Computed values

hexagonal InIrHf (P-62m)
functional: r2SCAN meta-GGA
Hf 5d contribution to N(E_F) in states per eV per Hf atom: 0.32
Ir 5d contribution to N(E_F) in states per eV per Ir atom: 0.33
In 5s contribution to N(E_F) in states per eV per In atom: 0.011
In 5p contribution to N(E_F) in states per eV per In atom: 0.21

Sc4GeN2S (P-6m2)
functional: r2SCAN meta-GGA
mean imaginary dielectric constant ε₂ due to interband transitions at wavelengths of 800 to 2500 nm: 22

hexagonal CdOHCl (P63mc), mobile electrons
functional: HSE06 + spin-orbit coupling
peak τ-scaled power factor σS²/τ at 300 K: 2.4 ×10¹⁰ W/(m K² s)
peak τ-scaled power factor σS²/τ at 600 K: 6.6 ×10¹⁰ W/(m K² s)
peak τ-scaled power factor σS²/τ at 900 K: 12 ×10¹⁰ W/(m K² s)

ZnAl2Se4 (I-4), interstitial Se
functional: HSE06 hybrid DFT
remark: further charges may be stable
(0/+2) charge transition level above the VBM: 0.88 eV
(0/+2) charge transition level below the CBM: 2.42 eV
(−2/0) charge transition level above the VBM: 2.91 eV
(−2/0) charge transition level below the CBM: 0.39 eV

hexagonal VNb2Ta2N5 (P-6m2), neutral N_{i} defect, calculated in a cell of 40 atoms
functional: PBEsol+DMFT
largest local d moment surviving at long times in the paramagnet: 0.179 μB
largest equal-time local magnetic moment of any d shell: 1.724 μB

YCu3Ga2 (P63/mmc)
functional: r2SCAN meta-GGA
Re ε_r at 633 nm wavelength: -7.9
imaginary permittivity ε″ at 633 nm: 14

monoclinic Ni2SrS4 (P21/m)
functional: r2SCAN + spin-orbit coupling
remark: The undoped crystal's own electrons and holes change the coefficient by 10 μV/K or more up to 10¹⁹ per cm³ at 600 K and up to 10²⁰ at 900 K, and the second set's often at heavier doping and lower temperature too. Those values, of which some even have their sign reversed, hang on the gap, and on giving electrons and holes the same relaxation time. r2SCAN usually makes a gap too narrow
thermopower of the undoped material at 600 K assuming DOS-proportional scattering: -598 μV/K
thermopower of the undoped material at 900 K assuming DOS-proportional scattering: -402 μV/K

orthorhombic ordered MgSe0.75S0.25 (Pmn21)
functional: r2SCAN+rVV10
m_e* along c: 0.23 m0
electron mass parallel to the b-axis: 0.24 m0
m_e*[100]: 0.24 m0

orthorhombic YGeBi(001) (Cmcm), 12.4 Å thick film
functional: HSE06 hybrid DFT
DOS within ~0.2 eV of E_F: 0.412 states/eV per atom

rock-salt HfC
functional: r2SCAN meta-GGA
mean atomic volume: 12 Å³/atom

RuAsTe (P21/c)
functional: r2SCAN meta-GGA
net magnetization: 0.0 μB per atom

tetragonal Sn2GaZn (P4/mmm)
functional: r2SCAN meta-GGA
absorption cross section per unit volume of a small sphere in water from 400 to 700 nm: 3.3 μm²/μm³
absorption cross section per unit volume of a small sphere in water from 700 to 1350 nm: 0.96 μm²/μm³

monoclinic HgAg2GeTe2S2 (C2)
functional: r2SCAN+rVV10
shear modulus G: 14 GPa
Young's modulus of elasticity: 37 GPa

FeAl2 (Pnma)
functional: r2SCAN meta-GGA
Bader volume averaged over Fe sites: 21.2 Å^3
Bader volume averaged over Al sites: 9.2 Å^3

hexagonal Rh2MgBa3O9 (P63/mmc), for T = 300 K
functional: r2SCAN meta-GGA
lattice contribution to the thermal conductivity parallel to a: 3.7 W/(m·K)
κ_lat (b axis): 3.7 W/(m·K)
κ_L along c: 3.8 W/(m·K)

tetragonal Zn3Pd12Ta (P4/mmm)
functional: r2SCAN meta-GGA
unscreened Drude plasma frequency ħω_p: 3.76 eV
minimum unscreened plasma energy over polarizations: 2.78 eV
plasmonic quality factor −ε_1/ε_2 at 633 nm: 0.26
percentage of solar radiation absorbed by an opaque slab: 36 %
visible transmittance T_vis at a film thickness of 10 nm: 17 %
spectral extent of optical hyperbolicity: 0.00 eV

I-42d AgAlTe2(101) on Pm-3m CsHgF3(100), fit 2
functional: r2SCAN+rVV10 with HSE06 band edges
valence band step from CsHgF3 to AgAlTe2: 1.90 eV
conduction band step from CsHgF3 to AgAlTe2: 1.53 eV

monoclinic MoOF3 (Cm)
functional: r2SCAN+U+rVV10
elastic tensor component C11: 176 GPa
elastic tensor component C12: 10.1 GPa
elastic tensor component C13: 110 GPa
elastic tensor component C22: 49.0 GPa
elastic tensor component C23: 10.5 GPa
elastic tensor component C33: 179 GPa

tetragonal Ga2MgSiAs4 (I-42m)
functional: r2SCAN meta-GGA
√⟨u²⟩ per Cartesian component for Mg at 298 K: 0.108 Å
√⟨u²⟩ per Cartesian component for Ga at 298 K: 0.096 Å
√⟨u²⟩ per Cartesian component for Si at 298 K: 0.086 Å
√⟨u²⟩ per Cartesian component for As at 298 K: 0.089 Å

ZnSe (R3m)
functional: CHGNet 0.3.0 (machine-learned potential)
mean atomic volume: 24 Å³/atom
observed: ZnSe (F-43m): volume 22.55 Å³/atom (diffraction)

tetragonal VC2O6 (I-42d)
functional: HSE06 hybrid DFT
largest magnitude of the magnetisation integrated over one V-centred atomic sphere: 0.80 μB

beta-RbMnCl3·2H2O
functional: r2SCAN+U
unsigned quadrupole coupling constant (QCC) of Mn: 13.8 MHz
highest ν_NQR(Mn): 4.04 MHz

tetragonal GaCo4Ru3 (P4/mmm)
functional: MACE-MPA-0 (machine-learned potential)
lowest zone-center optical phonon frequency (negative if imaginary): 97.81 cm⁻¹

tetragonal CuFeO (P4/nmm), free-standing 2D crystal, 1 monolayer
functional: DFT-LDA
remark: not the ground state
DOS within ~0.2 eV of E_F: 0.790 states/eV per atom
near-E_F spin polarization: -57.85 %
max. atomic spin moment m_s: 1.948 μB

LaAgTe2 (Amm2)
functional: r2SCAN+rVV10
m*_h,∥c: 0.22 m0
effective hole mass parallel to a: 1.2 m0
hole effective mass along the b axis: 2.9 m0

orthorhombic InAg2Se3 (Fdd2)
functional: r2SCAN+rVV10
density of electronic states at ε_F: 0.46 per eV per atom

monoclinic Hg3K2Te2 (C2/m)
functional: r2SCAN+rVV10
electron DOS effective mass: 0.32 m0
300 K effective density of conduction-band states N_C: 4.6e+18 cm⁻³
gap to the next-higher conduction band: 1.19 eV
hole effective mass m_h*: 0.99 m0
hole DOS effective mass: 1.9 m0
effective density of states in the valence band at 300 K: 6.7e+19 cm⁻³

spinel Cr2FeO4
functional: r2SCAN+D3
remark: D3 may have made this false
compression modulus: 199 GPa
observed: bulk modulus 203.3 GPa (chromite, spinel, single crystal, 298 K, adiabatic)

tetragonal AgInSe2(110)/tetragonal CdSnAs2(110) heterojunction
functional: r2SCAN+rVV10 with dielectric-dependent hybrid r2SCAN band edges
remark: not checked against measurements
valence band step from CdSnAs2 to AgInSe2: -0.57 eV
conduction band step from CdSnAs2 to AgInSe2: 0.28 eV

monoclinic C10H8CdCl2I2N2 (P21/c)
functional: r2SCAN+rVV10 shifted to the HSE06 gap
long-wavelength refractive index: 1.86
optical dielectric constant: 3.46
n at 589 nm: 1.91
birefringence in the long-wavelength limit: 0.267
birefringence value (Δn) at λ = 589 nm: 0.293
Abbe number (ν_d): 22

KCaCuF6 (Imma)
functional: HSE06 hybrid DFT
calculated direct band gap: 3.48 eV

hexagonal Cu2Ge (P-62m)
functional: TM
remark: doubtful: it includes the strain energy of another functional's geometry
formation enthalpy: 0.1 eV atom⁻¹